Calculated properties

Compound, Space group, Case, experimental value, Functional, Remark, Result
tetragonal K6PbO5, I4mm, -, -, r2SCAN, -, E_hull 38 meV per atom; E_coh 3.15 eV/atom; density 3.87 g/cm^3; heat of formation with spin-orbit effects included -1.290 eV/atom
Y2SnF8, C2/m, electrons, -, HSE06+SOC, -, maximum power factor divided by relaxation time at room temperature 5.6 ×10¹⁰ W/(m K² s); maximum power factor divided by relaxation time at 600 K 18 ×10¹⁰ W/(m K² s); maximum power factor divided by relaxation time at 900 K 28 ×10¹⁰ W/(m K² s)
KAuF6, R-3m, electrons, -, r2SCAN+SOC, -, thermopower S with 1e+18 carriers/cm³ at 600 K -859 μV K⁻¹; thermopower S with 1e+19 carriers/cm³ at 600 K -661 μV K⁻¹; thermopower S with 1e+20 carriers/cm³ at 600 K -462 μV K⁻¹; thermopower S with 1e+21 carriers/cm³ at 600 K -263 μV K⁻¹
triclinic C15H22O3, P1, -, -, r2SCAN+rVV10, -, C24 -1.6 GPa; C25 1.6 GPa; C26 -2.7 GPa; C34 -1.4 GPa; C35 -3.5 GPa; C36 2.5 GPa
SrCa5S6, C2/m, "N on S's site, site 8j at 0.24 0.33 0.75", -, r2SCAN with HSE06 band edges, -, 300 K emission peak width (FWHM) for capture of a CBM electron by the 0 charge state 0.49 eV
LiAgPbF6, P312, -, -, PBEsol, -, softest optical mode frequency at q = 0 (negative if unstable) -26.25 cm^-1
tetragonal ZnBe3O4, I-42m, at 600 K, -, r2SCAN, -, median phonon MFP for thermal transport 28 nm; v_median of heat-carrying phonons 4.5 km s⁻¹; median τ of heat-carrying phonons 6.3 ps
monoclinic HfO2, P21/c, defect pair of a strontium-for-hafnium substitution and a tantalum-for-hafnium substitution, -, PBE0, -, (0/-) CTL above the VBM 1.31 eV; (-/2-) CTL above the VBM 5.39 eV
aragonite CaCO3, -, "nitrogen-for-oxygen substitution, site 8d at 0.09 0.03 0.82, in the growth that favours it most", -, r2SCAN with HSE06 band edges, further charges may be stable, formation energy in the 0 charge state with the Fermi level at the valence band maximum 2.70 eV; formation energy in the -1 charge state with the Fermi level at the valence band maximum 5.46 eV
monoclinic Ba3WO6, P21/c, temperature: 300, -, Boltzmann equation in the hybrid HSE06, -, "HSE06-BTE ⟨κ_l⟩ at room temperature 0.75 W/mK; lattice thermal conductivity along the least conductive direction at room temperature (BTE, HSE06) 0.66 W/mK; ratio of κ_L along the most conductive direction to that along the least conductive at room temperature (Boltzmann transport, HSE06) 1.30; average phonon linewidth as a percentage of frequency at room temperature from a BTE calculation at the HSE06 level 7.22 %; relative weight of the Wigner coherence term in κ_lat at room temperature (BTE with the HSE06 hybrid functional) 60.45 %"
C10H8Ag3ClN2O4S2, C2/c, -, -, r2SCAN+rVV10, -, NN C–H separation 1.08 angstrom; NN C–N separation 1.34 angstrom; NN O–Cl separation 1.45 angstrom; NN C–S separation 1.76 angstrom; NN Ag–N separation 2.24 angstrom; NN Ag–S separation 2.37 angstrom
trigonal FePtSbO6, P-31c, -, -, r2SCAN+U shifted to the HSE06 gap, -, calculated energy difference ΔE (absorption onset minus band gap) 0.08 eV; threshold energy for direct absorption of 10 per micrometer 2.94 eV; direct-transition absorption coefficient α(589 nm) 0.00 per μm; ideal PCE at 0.5 μm absorber thickness (direct transitions only) 7.3 %
monoclinic C9H16O4, C2/c, -, -, r2SCAN+rVV10, -, heat of formation -0.45 eV/atom
triclinic C11H9ClN2O2, P-1, -, -, r2SCAN+rVV10, -, dE_g/dP -45.9 meV/GPa; calculated derivative of the band gap with respect to ln V 0.53 eV; calculated dE_g^dir/d ln V 0.40 eV; B 11.7 GPa
orthorhombic TiTc2O6, Pbcn, -, -, r2SCAN+U, -, magnetic moment 0.00 μB per atom
tetragonal NdBi(PO4)2, I-4m2, -, -, r2SCAN, 4f levels left out, "calculated smallest direct band-gap energy E_g,dir 5.34 eV"
tetragonal Ti3Cu4, I4/mmm, -, formation enthalpy = -68 kJ/mol (calorimetry), PBEsol, -, heat of formation -0.14 eV/atom
orthorhombic Al5Ge3, Cmcm, -, -, r2SCAN, -, shear elastic modulus 33 GPa; Young's modulus 86 GPa
Hf2TiSnS6Se2, Cm, -, -, r2SCAN+D3(BJ), -, DOS within ~0.4 eV of E_F 0.137 states/eV per atom; mixing enthalpy with respect to Pm HfTiS3Se and Pm HfSnS3Se 16.69 meV per atom
orthorhombic BaAg2AsTe4, I222, -, -, r2SCAN+rVV10, -, interband contribution to ε_2 at 3 eV 11; interband contribution to ε_2 at 5 eV 8.1
orthorhombic La2GeBi, Cmcm, -, -, r2SCAN+rVV10, -, density 7.30 g/cm^3
monoclinic PaCl5, C2/c, -, -, r2SCAN+rVV10, -, Pa 6d electron count per atom (filled states) 2.5; Pa 5f electron count per atom (filled states) 1.6; occupied Pa 5f band centre relative to the VBM -1.05 eV; Cl 3p electron count per atom (filled states) 5.2; occupied Cl 3p band centre relative to the VBM -1.33 eV
monoclinic Rb2SrThO4, P2/m, -, -, r2SCAN, -, electronic band gap at the r2SCAN level without SOC 3.62 eV
tetragonal Ca2MgAu7, P-4m2, -, -, r2SCAN, -, spectral width of the hyperbolic regime 0.00 eV; average interband ε₂ between 800 and 2500 nm 36
monoclinic In2NpCl8, C2/m, -, -, r2SCAN+rVV10, -, "hole effective mass along the b axis 1.3 m_e; m*_h,a 2.2 m_e"
orthorhombic YbAl2S4, Cccm, -, -, HSE06, -, "calculated smallest direct band-gap energy E_g,dir 3.27 eV; calculated E_g (with SOC) 2.65 eV; calculated SOC-corrected minimum direct gap 2.67 eV"
Cr2As, P4/nmm, "(001) surface, 6.2 Å film", -, PBEsol, doubtful, specific surface energy 1.25 J/m^2
WP2, C2/m, -, -, r2SCAN, -, Tc with μ* = 0.10 0.68 K; Tc with μ* = 0.16 0.00 K
monoclinic Cu2MgIn2S5, Cm, -, -, r2SCAN, -, C46 -6.3 GPa
orthorhombic Ta4Au, Fmmm, -, -, r2SCAN, -, calculated E_g (with SOC) 0.00 eV
tetragonal Ni5Ir3, P4/mmm, -, -, r2SCAN, -, spectral reflectance R(λ) at 450 nm 72 %; spectral reflectance R(λ) at 550 nm 72 %; spectral reflectance R(λ) at 633 nm 74 %; spectral reflectance R(λ) at 650 nm 74 %
tetragonal CrAl3, I4/mmm, -2% uniaxial strain along [001], -, LDA, not the ground state, magnetic moment 0.42 μB per atom